{"formula": "NaLaCu2As2", "sg": "Pnnm", "xc": "HSE06", "theoretical bandgap [eV]": 0.00}
{"formula": "CsCl-type LaZn", "sg": "Pm-3m", "measured": "formation enthalpy = -59.99 kJ/mol (powder, 298 K, solution calorimetry in liquid tin)", "xc": "r2SCAN+SOC", "E_f [eV per atom]": -0.33}
{"formula": "V2Ni3Be", "sg": "P63/mmc", "xc": "r2SCAN", "largest atom-resolved magnetic moment [μ_B]": 1.31, "Js [T]": 0.68, "absolute spin polarisation at the Fermi level [%]": 22, "min(E_non-FM) − EFM [meV per magnetic atom]": 42}
{"formula": "Rh2Pt4GeSi", "sg": "Cm", "xc": "r2SCAN", "cell volume per atom [Å^3/atom]": 14.6}